Simulation summary

1. NbCrCo in Imma: r2SCAN+rVV10 volume 12.9 Å³/atom
2. tetradymite-type Bi2Se2Te: GFN1-xTB (tight binding) volume 27.3 Å³/atom; vs experiment: volume 29.43 Å³/atom (diffraction)
3. HfNi2Zn in P4/mmm: r2SCAN+rVV10 volume 13.6 Å³/atom
4. Ag3SeO4F in P-43m: optPBE-vdW volume 15.5 Å³/atom
5. BiGaTeO6 in P312: HSE06 volume 12.8 Å³/atom
6. Pt2CdCu in P4/mmm: r2SCAN+D3(BJ)-ATM+SOC volume 15.0 Å³/atom
7. Zr10FeSb5 in I422: r2SCAN volume 21.7 Å³/atom
8. ScZrBi in I4/mmm: PBEsol volume 23.4 Å³/atom
9. delta-NbN, at 1.5 GPa: vdW-DF2 volume 11.5 Å³/atom; vs experiment: NbN (Fm-3m) at ambient pressure: volume 10.50 Å³/atom (diffraction)
10. K2RbSc3Se6 in Cm: r2SCAN volume 26.8 Å³/atom
11. Fe4CoNiPd2Al8 in I4/mmm: r2SCAN volume 12.6 Å³/atom
12. LaSc2Mg3 in P4/mmm: r2SCAN volume 25.8 Å³/atom
13. NaGe3SbTe5 in R3m: r2SCAN+rVV10 volume 28.4 Å³/atom
14. Nb2V2Pt in P2/m: PET-MAD-S 1.6 (machine-learned potential) volume 15.6 Å³/atom
15. La2CoSn4 in Amm2: r2SCAN volume 26.6 Å³/atom
16. α-AgSbS2 in C2/c, -2.4% biaxial strain in the (100) plane: PBEsol volume 21.7 Å³/atom; vs experiment: unstrained AgSbS2 (C2/c): volume 23.17 Å³/atom (diffraction)
17. HfZr2 in P6/mmm: r2SCAN+D3(BJ)-ATM volume 22.4 Å³/atom
18. GaB5P6 in P3m1, +1.5% biaxial strain in the (10-10) plane: GFN1-xTB (tight binding) volume 13.9 Å³/atom
19. KIrS2 in R3m: r2SCAN volume 20.2 Å³/atom
20. Mo2WRh5 in Amm2: r2SCAN-L volume 14.6 Å³/atom
21. PtRh3Al in Imm2: r2SCAN volume 14.0 Å³/atom
22. LaRu2Sb2 in I4/mmm: r2SCAN volume 22.0 Å³/atom
23. perovskite BiCu3Fe4O12: r2SCAN volume 9.8 Å³/atom
24. VFeBi in P63/mmc: OFR2 (remark: doubtful) volume 15.6 Å³/atom